First-principles data

HSE06 hybrid DFT gives TlCrO4F (C2/m) a calculated band gap of 3.2 eV.
Boltzmann equation in r2SCAN+rVV10, with Na's mass set to 133 predicts that NaLaO2 (I4_1/amd) (temperature: 300, mass of: Na, mass: 133.0) has a share of the lattice thermal conductivity that is tunnelling between modes at 300 K by the Boltzmann equation in r2SCAN, with one element's mass changed of 8.00 %, a share of the heat-carrying phonons' scattering that is by four-phonon collisions at 300 K by the Boltzmann equation in r2SCAN, with one element's mass changed of 22.0 %, a free path beyond which half of the heat is carried at 300 K by the Boltzmann equation in r2SCAN, with one element's mass changed of 20.8 nm, a lattice thermal conductivity along a at 300 K by the Boltzmann equation in r2SCAN, with one element's mass changed of 3.58 W/(m K), a lattice thermal conductivity along b at 300 K by the Boltzmann equation in r2SCAN, with one element's mass changed of 3.58 W/(m K) and a lattice thermal conductivity along c at 300 K by the Boltzmann equation in r2SCAN, with one element's mass changed of 3.56 W/(m K).
r2SCAN meta-GGA predicts that Fe3Co2NiSi2 (Amm2) has a density of 7.44 g/cm³, an energy above competing phases of 190 meV/atom, a cohesive energy of 4.87 eV/atom and a states at Fermi level of 0.51 per eV per atom.
r2SCAN+rVV10 predicts that PbHgBr4 (C2/m) has an electron mass (along b) of 0.40 m_e, an electron mass (at 9° from the normal to the ab plane) of 0.51 m_e and an electron mass (at 9° from a) of 0.98 m_e.
r2SCAN meta-GGA gives FeSeS (Pmn2_1) (at 600 kelvin) a frequency below which heat is carried in 100 nm grains (50%) of 134 cm-1 and a frequency below which heat is carried in 100 nm grains (90%) of 255 cm-1.
r2SCAN and r2SCAN+rVV10 gives BaSnS2 (Pm) an electronic permittivity of 7.74, an ionic permittivity of 10.8, a refractive index of 2.78, a birefringence of 0.486, a reflectance below the gap of 0.222 and an electronic polarisability of 18.4 Å³ per formula unit.
r2SCAN meta-GGA gives LaAuSn (P6_3mc) a colour CIELAB (L*) of 79, a colour CIELAB (a*) of 8, a colour CIELAB (b*) of 4 and a colour CIELAB (C*) of 9.
As measured, C2H9Cl2N5 (P21/c) has a volume of 9.96 Å³/atom (298 K, diffraction). r2SCAN+rVV10 gives C2H9Cl2N5 (P2_1/c) a volume of 10 Å³/atom.
r2SCAN meta-GGA predicts that ZrAu2Zn6 (C2/m) has an absorption of a small sphere in water (400 to 700 nm) of 10 μm²/μm³ and an absorption of a small sphere in water (700 to 1350 nm) of 3.7 μm²/μm³.
r2SCAN+SOC predicts that Mg2Si (Fm-3m) (remark: The undoped crystal's own electrons and holes change the coefficient by 10 μV/K or more up to 10¹⁹ per cm³ at 600 K and up to 10¹⁹ at 900 K, and the second set's often at heavier doping and lower temperature too. Those values, of which some even have their sign reversed, hang on the gap, and on giving electrons and holes the same relaxation time. r2SCAN usually makes a gap too narrow. HSE06 gives these bands a gap of 0.55 eV) has a undoped conductivity over relaxation time (300 K) of 0.00092 ×10¹⁸ per Ω m s, a undoped conductivity over relaxation time (600 K) of 0.18 ×10¹⁸ per Ω m s and a undoped conductivity over relaxation time (900 K) of 1.4 ×10¹⁸ per Ω m s.
r2SCAN meta-GGA predicts that SrCuF6 (R-3m) has a states at the Fermi level per eV per atom of its element (Sr 4d) of 0.015, a states at the Fermi level per eV per atom of its element (Cu 3d) of 0.75 and a states at the Fermi level per eV per atom of its element (F 2p) of 0.29.
r2SCAN+rVV10 predicts that C12H36Br8N6O2Pd3 (P-1) has an energy above hull of 95 meV/atom, a cohesive energy of 3.91 eV/atom and a density of 2.90 g/cm³.
DFT (PBEsol) gives YScInN3 (Pmmn) (remark: doubtful) a hole mass (harmonic mean over directions) of 0.568 m_e.
r2SCAN with HSE06 band edges gives Nb3Ir on Si(111) (remark: this method failed its lab check) an electron barrier of 0.31 eV and a hole barrier of 0.81 eV.
HSE06 hybrid DFT predicts that TbYO2(O2) (Cm) (remark: 4f levels left out) has a calculated band gap of 5.7 eV.
DFT (PBEsol) predicts that the (10-10) surface of Ta5Mo (P-3m1) (4.0 Å film) has a density of states within about 0.2 eV of the Fermi level of 1.505 states/eV per atom.
r2SCAN with HSE06 band edges predicts that Tm on Ga's site in alpha-Ga2O3 (R-3c) (in the growth that favours it most) has a formation energy with Fermi level at valence band top (charge +1) of 0.81 eV and a formation energy with Fermi level at valence band top (charge 0) of 1.58 eV.
r2SCAN+rVV10 gives Sr4TeSe3 (P2/c) (at 300 K) a lattice thermal conductivity of 6.1 W/(m K), an isotopically pure lattice thermal conductivity of 6.2 W/(m K), a lattice thermal conductivity in 100 nm grains of 4.0 W/(m K), a lattice thermal diffusivity of 4.9 mm²/s, an isochoric heat capacity of 1.26 MJ/(m³ K) and a heat capacity weighted anharmonic linewidth percent of frequency of 0.83.
r2SCAN meta-GGA predicts that Ca3GaGe3 (Imm2) has an energy of formation of -0.7 eV/atom.
r2SCAN meta-GGA predicts that YPd4 (P4/m) has a density of 10.21 g/cm³, an energy above competing phases of 12 meV/atom, a cohesive energy of 4.80 eV/atom and a states at Fermi level of 0.56 per eV per atom.
r2SCAN+rVV10 gives Ag2PbHgCl6 (R3) a volume of 26 Å³/atom.
r2SCAN meta-GGA gives Ge2BiInTe5 (Cm) an energy of formation of -0.1 eV/atom.
r2SCAN meta-GGA predicts that LaSiBO5 (P3_1) has a strongest Raman line of 399 cm-1, a strongest Raman line percent of area of 14, a strongest Raman line efficiency of 19 ×10⁻⁹ per cm per sr, a total Raman efficiency of 140 ×10⁻⁹ per cm per sr and a mean electronic permittivity of 3.27.
SCAN+rVV10 predicts that Mg4IrPtSi2 (P-6m2) has a density of states within about 0.2 eV of the Fermi level of 0.151 states/eV per atom.